Calculated properties

When AlNb$_4$ (I4/m) is calculated with PET-MAD-S 1.6 (machine-learned potential), the min. optical phonon freq. at Γ (imag. as negative) is 148.4 1/cm. When 1T-platinum disulphide (P-3m1) (biaxially strained by +3% in the (10-10) plane) is calculated with PET-OMat-S+D3(BJ) (machine-learned potential), the volume per atom is 18.0 Å³ per atom. As measured, unstrained PtS2 (P-3m1) has a volume of 18.26 Å³/atom (diffraction). We ran r2SCAN on KGaH$_2$ (Cmcm) and found that its K 3p orbital occupancy per atom is 6.0, its normalized first moment of the occupied K 3p projected density of states about the VBM is -14.86 eV, its Ga 4s orbital occupancy per atom is 1.0, its normalized first moment of the occupied Ga 4s projected density of states about the VBM is -7.07 eV, its Ga 4p orbital occupancy per atom is 2.4 and its normalized first moment of the occupied Ga 4p projected density of states about the VBM is -2.79 eV. When K2CN2 (C2/m) is calculated with r2SCAN, the incompressibility is 34 GPa. When the complex formed by substitutional lanthanum on the hafnium site and substitutional scandium on the hafnium site in hafnium zirconate (HfZrO$_4$) (Pc) (chemically ordered alloy) is calculated with PBE0 (remark: the host may rearrange around La_Hf–Sc_Hf(+2); the host may rearrange around La_Hf–Sc_Hf(+1)), the transition level ε(2+/+) measured from the VBM is 0.83 eV. When ZnY$_2$SiN$_4$ (I-42m) is calculated with MS0, the volume per atom is 14.1 Å³ per atom. When orthorhombic KGdF$_4$ is calculated with r2SCAN, the magnetic moment at the Gd site is 6.86 μB. When Gd$_3$ZnO (Pm-3m) is calculated with r2SCAN, the unscreened Drude plasma energy is 2.69 eV, the energy of the lowest plasmon mode is 8.86 eV, the localised surface plasmon Q factor (−ε$_1$/ε$_2$) for 633 nm light is 0.06, the total solar absorptance of an opaque surface is 47 %, the visible light transmittance of a 10 nm film is 31 % and the average interband contribution to Im(ε) in the 800–2500 nm range is 28. We ran HSE06 on Na$_2$BiSbSe$_4$ (P2/m) and found that its ΔE$_f$ is -0.72 eV/atom. We ran r2SCAN on monoclinic copper difluoride (P2$_1$/c) (remark: in its own antiferromagnetic order) and found that its magnetization M is 0.00 μB/atom. We ran r²SCAN+rVV10 on a film of ScS(100) (Fm-3m) on Bi$_2$Sn$_2$O$_7$(110) (Fd-3m) (remark: this method failed a lab check: work of separation) and found that its work of separation is 1.22 J/m². When K2LaBiTe4 (P2/m) is calculated with r²SCAN+rVV10, the average electron effective mass is 0.31 mₑ. We ran r²SCAN+U on Ba$_3$CuPtO$_6$ (C2/c) and found that its energy above the ground-state hull is 0.0 meV/atom, its density is 7.38 g/cm³ and its E$_{form}$ (SOC) is -2.114 eV/atom. We ran GW (G₀W₀@HSE06) on CaZn$_2$PCl$_3$ (Pm) (cell parameters taken from CaZn$_2$PBr$_3$) and found that its computed bandgap is 4.12 eV. When SrSc$_5$In$_3$ (P6$_3$/mcm) is calculated with r2SCAN, the magnetization M is 0.20 μB/atom. We ran r²SCAN+rVV10 on RbAcVS$_4$ (P2$_1$/m) and found that its θ$_{CW}$ is 8.7 K. We ran r2SCAN on BaPr$_2$Sc$_2$O$_7$ (P4$_2$/mnm) and found that its highest lattice vibrational frequency is 710 1/cm, its arithmetic mean of the phonon frequencies is 299 1/cm, its Debye temperature from the mean lattice vibrational frequency is 574 K, its maximum phonon gap width Δω$_{max}$ is 79 1/cm, its vibrational zero-point energy is 55.7 meV/atom and its constant-volume specific heat (Cv, 298 K) is 0.396 kJ/(kg K). We ran r2SCAN on BaCu$_2$GeS$_4$ (I222) and found that its Ba 5p orbital occupancy per atom is 6.0, its normalized first moment of the occupied Ba 5p projected density of states about the VBM is -13.37 eV, its Cu 3d orbital occupancy per atom is 9.8, its normalized first moment of the occupied Cu 3d projected density of states about the VBM is -2.09 eV, its Ge 4s orbital occupancy per atom is 1.2 and its normalized first moment of the occupied Ge 4s projected density of states about the VBM is -11.07 eV. When C$_4$H$_{10}$Br$_2$CuN$_{10}$ (P-1) (at 8 gigapascals) is calculated with rVV10, the min. optical phonon freq. at Γ (imag. as negative) is 76.27 1/cm. When LiAgGeO$_3$ (Pnma) is calculated with r2SCAN, the energy separation ΔE to the next valence band is 0.00 eV. We ran r2SCAN on Sr$_2$CaSn$_6$ (C2/m) and found that its PDOS(E$_F$) of strontium 4d orbitals per eV per atom of Sr is 0.31, its PDOS(E$_F$) of calcium 3d orbitals per eV per atom of Ca is 0.30, its PDOS(E$_F$) of tin 5s orbitals per eV per atom of Sn is 0.053 and its PDOS(E$_F$) of tin 5p orbitals per eV per atom of Sn is 0.37. We ran r²SCAN+rVV10 with HSE06 band edges on Zn on Sn's site in BaZnSnS4 (Fdd2) (site 16b at 0.07 0.38 0.29) (remark: further charges may be stable) and found that its PL band width W(300 K) for electron capture by the -1 state is 0.47 eV. We ran r²SCAN with spin–orbit coupling on AgCrSnSe4 (Imma) and found that its magnetocrystalline anisotropy constant is 0.080 MJ/m³ and its magnetic anisotropy ΔE is 0.083 meV per magnetic atom. We ran Boltzmann equation in the hybrid HSE06 on Cu$_2$CdSiSe$_2$S$_2$ (C2) and found that its relative weight of the Wigner coherence term in κ$_{lat}$ at 300 K (BTE with the HSE06 hybrid functional) is 2.80 %, its lattice thermal conductivity anisotropy ratio κ$_{max}$/κ$_{min}$ at 300 K (BTE, HSE06) is 1.15, its lattice thermal conductivity along the least conductive direction at 300 K (BTE, HSE06) is 3.23 W/m-K, its average phonon linewidth-to-frequency ratio at 300 K from the Boltzmann transport equation with HSE06 is 3.52 % and its orientation-averaged phonon thermal conductivity at 300 K calculated with the HSE06 hybrid functional is 3.51 W/m-K.